DFT results

| Formula | Space group | System | Method | Volume per atom [Å³ per atom] | measured |
|---|---|---|---|---|---|
| La12Ni8O27 | #8 | - | r2SCAN+U | 13.1 | - |
| Pd2InSn | P4/mmm | - | WC | 17.7 | - |
| CsRb2BiF6 | R3 | - | DFT (PBEsol) | 23.4 | - |
| Na3PuO4 | #65 | - | r2SCAN meta-GGA | 13.3 | Na3PuO4 (Fmmm): volume 13.32 Å³/atom (298 K, diffraction) |
| cubic GaN | - | - | r2SCAN+rVV10 | 11.3 | GaN (P63mc): volume 11.52 Å³/atom (diffraction) |
| SrZrTi2O7 | #5 | - | r2SCAN-L | 14.7 | - |
| Cu29Be3Ge4 | #8 | - | r2SCAN meta-GGA | 11.6 | - |
| ordered SnS1.5Se0.5 | #12 | - | CHGNet 0.3.0+D3(BJ) (machine-learned potential) | 22.9 | - |
| LaPdTe | #187 | - | r2SCAN+rVV10 | 25.2 | - |
| β-Ca2SiO4 | #14 | - | r2SCAN meta-GGA | 12.2 | volume 12.32 Å³/atom (diffraction) |
| SnHf2S2Se4 | #5 | - | r2SCAN+rVV10 | 25.1 | - |
| Ta1.5Nb1.5B2 | #127 | random-alloy phase | r2SCAN meta-GGA | 12.6 | - |
| ordered Cd0.6Zn0.4Te | #8 | - | DFT (PBEsol) | 31.5 | - |
| antiperovskite Sr3SnO | - | - | DFT (PBEsol) | 26.4 | - |
| CO2 | #205 | - | r2SCAN meta-GGA | 14.5 | volume 14.82 Å³/atom (150 K, diffraction) |
| PdPt | C2/m | - | MS-PBEl | 14.8 | - |